First-principles data

Mn3AsSe2 (space group R3m) by r²SCAN => maximum magnetic moment on an individual atom 4.29 Bohr magnetons, magnetization 0.40 T, magnitude of the spin polarization at the Fermi level 93 %, energy gain of the FM state over the most stable alternative spin configuration -64 meV per magnetic atom
BaCo2O4 (space group I-4) by r2SCAN+U => maximum magnetic moment on an individual atom 2.75 Bohr magnetons, magnetization 0.00 T
Cs5CoO4 (space group I-4) by GGA-PBE => maximum magnetic moment on an individual atom 2.67 Bohr magnetons, magnetization 0.13 T, magnitude of the spin polarization at the Fermi level 86 %, energy gain of the FM state over the most stable alternative spin configuration 18 meV per magnetic atom
Fe8H3 (space group Pbam) by GGA-PBEsol => maximum magnetic moment on an individual atom 0.93 Bohr magnetons, magnetization 0.00 T, magnitude of the spin polarization at the Fermi level 0.0 %
Cu3RuLi3 (space group P-3) by r²SCAN (remark: the magnetic order is undecided) => maximum magnetic moment on an individual atom 0.43 Bohr magnetons, magnetization 0.00 T, magnitude of the spin polarization at the Fermi level 0.0 %, energy gain of the FM state over the most stable alternative spin configuration -1 meV per magnetic atom
Co6Ge (space group C2/m) by r²SCAN => maximum magnetic moment on an individual atom 1.97 Bohr magnetons, magnetization 1.60 T, magnitude of the spin polarization at the Fermi level 67 %, energy gain of the FM state over the most stable alternative spin configuration 82.5 meV per magnetic atom
Cs2TlFeF6 (space group Fm-3m) by r2SCAN+rVV10 => maximum magnetic moment on an individual atom 4.01 Bohr magnetons, magnetization 0.00 T, energy gain of the FM state over the most stable alternative spin configuration -6 meV per magnetic atom
IrCrGaO6 (space group P42nm) by r²SCAN => maximum magnetic moment on an individual atom 1.92 Bohr magnetons, magnetization 0.00 T
CuCrO5P (space group C2/c) by PBE+U => maximum magnetic moment on an individual atom 2.45 Bohr magnetons, magnetization 0.27 T, energy gain of the FM state over the most stable alternative spin configuration 3 meV per magnetic atom
MnTiO4 (space group I41md) by GGA-PBE => maximum magnetic moment on an individual atom 2.30 Bohr magnetons, magnetization 0.00 T, energy gain of the FM state over the most stable alternative spin configuration -25 meV per magnetic atom
CoBiF6 (space group P2/c) by r2SCAN+U => maximum magnetic moment on an individual atom 3.10 Bohr magnetons, magnetization 0.00 T, energy gain of the FM state over the most stable alternative spin configuration -14 meV per magnetic atom
LiMnSe2 (space group P-3m1) by r²SCAN (remark: the magnetic order is undecided) => maximum magnetic moment on an individual atom 3.97 Bohr magnetons, magnetization 0.61 T, magnitude of the spin polarization at the Fermi level 100 %, energy gain of the FM state over the most stable alternative spin configuration 0.0 meV per magnetic atom
TiFeNiGa (space group F-43m) by r²SCAN => maximum magnetic moment on an individual atom 1.74 Bohr magnetons, magnetization 0.00 T, magnitude of the spin polarization at the Fermi level 0.0 %, energy gain of the FM state over the most stable alternative spin configuration -60 meV per magnetic atom
PtCeSi (space group I41md) by r²SCAN (remark: the magnetic order is undecided) => maximum magnetic moment on an individual atom 0.86 Bohr magnetons, magnetization 0.00 T, magnitude of the spin polarization at the Fermi level 0.0 %, energy gain of the FM state over the most stable alternative spin configuration -1 meV per magnetic atom
wurtzite MnS by r2SCAN+rVV10 => maximum magnetic moment on an individual atom 4.11 Bohr magnetons, magnetization 0.00 T, energy gain of the FM state over the most stable alternative spin configuration -188 meV per magnetic atom [measured: ordered moment = 5 μB (wurtzite, for Mn)]
Mn2Li7O6F3 (space group R-3) by r2SCAN+U (remark: the magnetic order is undecided) => maximum magnetic moment on an individual atom 2.61 Bohr magnetons, magnetization 0.48 T, energy gain of the FM state over the most stable alternative spin configuration 0.0 meV per magnetic atom
cubic double perovskite MoFeBa2O6 by r²SCAN => maximum magnetic moment on an individual atom 3.74 Bohr magnetons, magnetization 0.36 T, magnitude of the spin polarization at the Fermi level 100 %, energy gain of the FM state over the most stable alternative spin configuration 34 meV per magnetic atom [measured: ordered moment = 4.1 μB (for Fe, give or take 0.1, at 10 K, by neutron diffraction, on a powder), saturation moment per atom = 0.3 μB (double perovskite, polycrystal, high-field value, low temperature, SQUID magnetometry)]
VBa11O13 (space group P4/mmm) by r2SCAN+U => maximum magnetic moment on an individual atom 0.78 Bohr magnetons, magnetization 0.00 T, energy gain of the FM state over the most stable alternative spin configuration -61 meV per magnetic atom
Cu4La2Ba2O9 (space group Amm2) by r²SCAN => maximum magnetic moment on an individual atom 0.51 Bohr magnetons, magnetization 0.00 T, magnitude of the spin polarization at the Fermi level 0.0 %
RuGaKO4 (space group C2) by GGA-PBE => maximum magnetic moment on an individual atom 0.91 Bohr magnetons, magnetization 0.00 T, energy gain of the FM state over the most stable alternative spin configuration -12.9 meV per magnetic atom
perovskite NiKF3 (space group Pm-3m) by r2SCAN+U => maximum magnetic moment on an individual atom 1.74 Bohr magnetons, magnetization 0.00 T, energy gain of the FM state over the most stable alternative spin configuration -72.3 meV per magnetic atom [measured: ordered moment = 2.2 μB (perovskite, for Ni)]
NiCsCl3 (space group P63/mmc) by HSE06 => maximum magnetic moment on an individual atom 1.69 Bohr magnetons, magnetization 0.00 T, energy gain of the FM state over the most stable alternative spin configuration -4 meV per magnetic atom [measured: ordered moment = 1.04 μB (for Ni, neutron scattering)]
Al8W4Sc (space group I4/mmm) by r²SCAN => maximum magnetic moment on an individual atom 0.05 Bohr magnetons, magnetization 0.02 T, magnitude of the spin polarization at the Fermi level 3 %, energy gain of the FM state over the most stable alternative spin configuration 1 meV per magnetic atom
ZnMn13Si21P (space group C2) by r²SCAN => maximum magnetic moment on an individual atom 1.03 Bohr magnetons, magnetization 0.00 T
BiIn5Np2 (space group Pbam) by r²SCAN => maximum magnetic moment on an individual atom 3.85 Bohr magnetons, magnetization 0.00 T, magnitude of the spin polarization at the Fermi level 0.0 %, energy gain of the FM state over the most stable alternative spin configuration -226 meV per magnetic atom
MnZnK2F6 (space group Fm-3m) by r²SCAN => maximum magnetic moment on an individual atom 4.21 Bohr magnetons, magnetization 0.00 T, energy gain of the FM state over the most stable alternative spin configuration -4 meV per magnetic atom
CsNiClF2 (space group Ama2) by r2SCAN+U+rVV10 (remark: the magnetic order is undecided) => maximum magnetic moment on an individual atom 1.70 Bohr magnetons, magnetization 0.22 T, energy gain of the FM state over the most stable alternative spin configuration 0.0 meV per magnetic atom
Co3ScB2 (space group P6/mmm) by r²SCAN => maximum magnetic moment on an individual atom 0.55 Bohr magnetons, magnetization 0.00 T, magnitude of the spin polarization at the Fermi level 0.0 %, energy gain of the FM state over the most stable alternative spin configuration -12 meV per magnetic atom
TiOF (space group Pmmn) by r²SCAN (remark: the magnetic order is undecided) => maximum magnetic moment on an individual atom 0.71 Bohr magnetons, magnetization 0.00 T, magnitude of the spin polarization at the Fermi level 0.0 %, energy gain of the FM state over the most stable alternative spin configuration -0.9 meV per magnetic atom
Os7U4Ge6 (space group Im-3m) by GGA-PBE => maximum magnetic moment on an individual atom 0.97 Bohr magnetons, magnetization 0.14 T, magnitude of the spin polarization at the Fermi level 55 %, energy gain of the FM state over the most stable alternative spin configuration 6 meV per magnetic atom
BiCs2Cl6 (space group I4/mmm) by r2SCAN+rVV10 => maximum magnetic moment on an individual atom 0.10 Bohr magnetons, magnetization 0.00 T, magnitude of the spin polarization at the Fermi level 0.0 %
ScNiNa2O4 (space group P-1) by r2SCAN+U => maximum magnetic moment on an individual atom 1.06 Bohr magnetons, magnetization 0.00 T, energy gain of the FM state over the most stable alternative spin configuration -4 meV per magnetic atom